DFT results

Formula, Space group, System, experiment, Functional, Remark, Result
triclinic ZnInF4, "P1, #1", -, -, DFT (r2SCAN), signs depend on the cell's orientation, piezo constant e11 -0.45 C m⁻²; piezo constant e12 -0.43 C m⁻²; piezo constant e13 -0.16 C m⁻²; piezo constant e14 0.24 C m⁻²; piezo constant e15 -0.30 C m⁻²; piezo constant e16 -0.57 C m⁻²
hexagonal TaSi2(10-10)/cubic NaCl(100) interface, -, -, -, r²SCAN+rVV10, -, shortest interfacial contact distance 2.54 Å; interface dipole potential step ΔV 1.37 eV
orthorhombic Ni7Pt5, "Pmmm, #47", -, -, DFT (r2SCAN), -, d_NN(Ni–Pt) 2.47 Å; minimum Ni–Ni interatomic distance 2.52 Å; minimum Pt–Pt interatomic distance 2.57 Å
rhombohedral WGa12Al6, "R-3, #148", -, -, DFT (r2SCAN), -, V/N 17.7 Å³ per atom
cubic Ti3Sn, "Pm-3n, #223", -, -, DFT (r2SCAN), -, Ti 3d orbital occupancy per atom 2.9; Ti 3d-band center vs. E_F (occupied states) -1.39 eV; Sn 5s orbital occupancy per atom 1.4; Sn 5s-band center vs. E_F (occupied states) -8.34 eV; Sn 5p orbital occupancy per atom 3.4; Sn 5p-band center vs. E_F (occupied states) -3.08 eV
rhombohedral MgSe2, "R-3m, #166", +1.2% biaxial strain parallel to (0001), -, DFT (r2SCAN), -, lowest Γ-point phonon frequency excluding acoustic modes (imaginary reported as negative) 90.06 1/cm
monoclinic Mn2Pd3Au4, "C2/m, #12", -, -, DFT (r2SCAN), -, d_NN(Mn–Pd) 2.73 Å; d_NN(Mn–Au) 2.76 Å
monoclinic Mg2GaPN4, "Pc, #7", -, -, r²SCAN+rVV10, -, formation energy per atom -1.06 eV/atom
rhombohedral GaGeS, "R-3m, #166", holes in the valence band, -, HSE06 with spin–orbit coupling, -, peak thermoelectric power factor per relaxation time at room temperature for a thermopower magnitude of 100 μV/K or more 4.2 ×10¹⁰ W/(m K² s); peak thermoelectric power factor per relaxation time at 600 K for a thermopower magnitude of 100 μV/K or more 11 ×10¹⁰ W/(m K² s)
tetragonal YbCoGa5, "P4/mmm, #123", -, "band gap 0 eV (a metal, no gap)", DFT (r2SCAN), -, calculated VBM–CBM gap 0.00 eV
a-Ge40S34Se26, -, -, -, r²SCAN+rVV10, a learned potential made the glass, mean Born effective charge of germanium 2.32 e; mean Born effective charge of sulfur -1.67 e; mean Born effective charge of selenium -1.38 e
MnAsSe4, P-1, -, -, r²SCAN+rVV10, -, lattice parameter a 3.585 Å; b-axis lattice constant 6.274 Å; c 6.281 Å; ρ_calc 5.537 g/cm³; mean nearest-neighbour (NN) spacing 2.489 Å; average nearest-neighbor distance around Se (CN = 3) 2.534 Å